Simulation summary

At the GGA-PBE level, ordered W0.5Mo0.5Ge2 (P4/mmm, no. 123) shows a theoretical band gap of 0.00 eV.

At the HSE level, PbCaBa (Pnma, no. 62) shows a theoretical band gap of 0.59 eV.

According to r²SCAN, Co21Ir2B6 (Fm-3m) has a theoretical band gap of 0.00 eV.

At the GGA-PBEsol level, magnesium oxide (strained +1.12% in shear between [001] and [110]) shows a theoretical band gap of 4.59 eV. When unstrained MgO (rock-salt, Fm-3m) is measured, the band gap is 8.0 eV (approximate value).

According to r²SCAN, antiperovskite PbSc3B has a theoretical band gap of 0.00 eV.

At the HSE06@PBE level, H2ZnSO5 (P-1, no. 2) ((100) plane strained biaxially by -1.2%) shows a theoretical band gap of 6.66 eV.

At the r2SCAN+rVV10 level, PdAsP (P-1, no. 2) shows a theoretical band gap of 0.46 eV. As measured, PdAsP (phase not stated) has a band gap of 0.45 eV (ceramic, thermal gap, from data above 550 K, resistivity vs temperature).

According to r2SCANh, Sr5Sn2As6 (Pbam) has a theoretical band gap of 0.81 eV.

According to HSE, Hg2CaI2 (P-3m1, no. 164) has a theoretical band gap of 2.04 eV.

According to r²SCAN, OsLa2N4 (I4/mmm, no. 139) has a theoretical band gap of 0.00 eV.

According to GGA-PBEsol, rock salt scandium antimonide (Fm-3m, no. 225) (P = 1.5 GPa) has a theoretical band gap of 0.00 eV.

At the r²SCAN level, FeCo2LiS4 (C2, no. 5) shows a theoretical band gap of 0.49 eV.

According to DD-r2SCANH with spin-orbit coupling, CuLiS (Pnma, no. 62) has a theoretical band gap of 2.14 eV. Experiment gives CuLiS (phase not stated) an optical gap of 2.0 eV (indirect transition assumed, sputtered film, optical transmission and reflection).

At the r²SCAN level, Ti3Fe3Si2B (P-62m) shows a theoretical band gap of 0.00 eV.

According to r²SCAN, PtIrCo2Fe4 (P4/mmm, no. 123) has a theoretical band gap of 0.00 eV.

At the PBE0 level, NaNCO (R3m, no. 160) shows a theoretical band gap of 6.65 eV.

According to HSE, CdBa2TeO6 (Fm-3m, no. 225) has a theoretical band gap of 2.97 eV. Experiment gives CdBa2TeO6 (I4/m) a band gap of 3.3 eV (powder, diffuse reflectance).

At the HSE06+D3(BJ) level, α-lithium oxide shows a theoretical band gap of 6.66 eV. As measured, it has a band gap of 8.0 eV (single crystal).

According to HSE, SnSr2B6S12 (Cc, no. 9) has a theoretical band gap of 3.04 eV.

According to r²SCAN, Re6BeB2 (P6222) has a theoretical band gap of 0.00 eV.

At the r2SCAN+rVV10 level, InAg5Se4 (P21, no. 4) shows a theoretical band gap of 0.17 eV.

According to GGA-PBEsol, Ta2RuCu (P4mm) has a theoretical band gap of 0.00 eV.

According to HSE, AgSnCl3 (R3c) has a theoretical band gap of 4.15 eV.

At the GGA-PBEsol level, Ga2NSb (P3m1) (on the lattice of Ga2NAs) shows a theoretical band gap of 0.00 eV.